Calculated properties

trigonal Ga2AlAsBi2 [P3m1, #156]
functional: DFT-PBEsol
remark: without LO-TO splitting
highest-frequency Γ mode without LO–TO splitting: 335 cm⁻¹

rhombohedral KNS3 [R3m, #160]
functional: DFT-PBEsol
remark: without LO-TO splitting
highest-frequency Γ mode without LO–TO splitting: 807 cm⁻¹

trigonal NaRuS2 [P-3m1, #164]
functional: PET-OMat-S (machine-learned potential)
remark: without LO-TO splitting
highest-frequency Γ mode without LO–TO splitting: 278 cm⁻¹

tetragonal Ba2MgSe2I2 [I4/mmm, #139], on the lattice of Ba2MgS2I2
functional: DFT (r2SCAN)
remark: without LO-TO splitting
highest-frequency Γ mode without LO–TO splitting: 360 cm⁻¹

hexagonal RbKLiP [P6_3mc, #186]
functional: hybrid DFT (HSE06)
remark: without LO-TO splitting
highest-frequency Γ mode without LO–TO splitting: 300 cm⁻¹

Al2WMo [Fm-3m]
functional: DFT-PBEsol
remark: without LO-TO splitting
highest-frequency Γ mode without LO–TO splitting: 324 cm⁻¹

rhombohedral Na3CaFe2(PO4)3 [R-3c, #167]
functional: r2SCAN+U
remark: without LO-TO splitting
highest-frequency Γ mode without LO–TO splitting: 1137 cm⁻¹

tetragonal DyMgSn [I4/mmm, #139]
functional: DFT (r2SCAN)
remark: without LO-TO splitting
highest-frequency Γ mode without LO–TO splitting: 257 cm⁻¹

orthorhombic InGa2AlAs4 [Pmm2, #25], +1.6% biaxial strain in the (001) plane, other dimensions held
functional: DFT-PBEsol
remark: without LO-TO splitting
highest-frequency Γ mode without LO–TO splitting: 351 cm⁻¹

tetragonal Cu2HgSnTe4 [I-42m, #121], +1.5% shear strain between [110] and [001]
functional: DFT-PBEsol
remark: without LO-TO splitting
highest-frequency Γ mode without LO–TO splitting: 184 cm⁻¹

PdP2 [Pa-3]
functional: DFT (r2SCAN)
remark: without LO-TO splitting
highest-frequency Γ mode without LO–TO splitting: 484 cm⁻¹

MoGe [Pm-3m], on the lattice of MoSi
functional: PET-OMat-S (machine-learned potential)
remark: without LO-TO splitting
highest-frequency Γ mode without LO–TO splitting: 232 cm⁻¹

rhombohedral Al6C3N2 [R-3m, #166]
functional: DFT (r2SCAN)
remark: without LO-TO splitting
highest-frequency Γ mode without LO–TO splitting: 858 cm⁻¹

CdZn3S2Te2 [P3m1]
functional: DFT-PBEsol
remark: without LO-TO splitting
highest-frequency Γ mode without LO–TO splitting: 315 cm⁻¹

monoclinic CoTi2O2(PO4)2 [P2_1/c, #14]
functional: r2SCAN+U
remark: without LO-TO splitting
highest-frequency Γ mode without LO–TO splitting: 1144 cm⁻¹

geversite (PtSb2), -0.75% biaxial strain in the (001) plane
functional: DFT-PBEsol
remark: without LO-TO splitting
highest-frequency Γ mode without LO–TO splitting: 197 cm⁻¹
measured: unstrained PtSb2 (Pa-3): highest zone-centre phonon 202 cm⁻¹ (single crystal, 295 K, far-infrared reflectivity)

monoclinic C8H18N2O4 [C2/m, #12], at 1.5 GPa
functional: r2SCAN+D3(BJ)
remark: without LO-TO splitting
highest-frequency Γ mode without LO–TO splitting: 3156 cm⁻¹

B2 MnNi [Pm-3m]
functional: MEAM (force field)
remark: without LO-TO splitting
highest-frequency Γ mode without LO–TO splitting: 311 cm⁻¹

Be4CdTe5 [I-4m2], +0.8% uniaxial strain along [001]
functional: GFN1-xTB (tight binding)
remark: without LO-TO splitting
highest-frequency Γ mode without LO–TO splitting: 633 cm⁻¹

Rh2ZnGa [P4/mmm]
functional: DFT (r2SCAN)
remark: without LO-TO splitting
highest-frequency Γ mode without LO–TO splitting: 236 cm⁻¹

Na6O(SO4)2 [Fm-3m]
functional: DFT (r2SCAN)
remark: without LO-TO splitting
highest-frequency Γ mode without LO–TO splitting: 1133 cm⁻¹

cubic Mg2Cu6B [Fm-3m, #225]
functional: DFT-PBEsol
remark: without LO-TO splitting
highest-frequency Γ mode without LO–TO splitting: 585 cm⁻¹

orthorhombic Er2SiO4S [Cmce, #64]
functional: DFT (r2SCAN)
remark: without LO-TO splitting
highest-frequency Γ mode without LO–TO splitting: 992 cm⁻¹

cubic NaRa2O6Cl [Fm-3m, #225]
functional: DFT (r2SCAN)
remark: without LO-TO splitting
highest-frequency Γ mode without LO–TO splitting: 636 cm⁻¹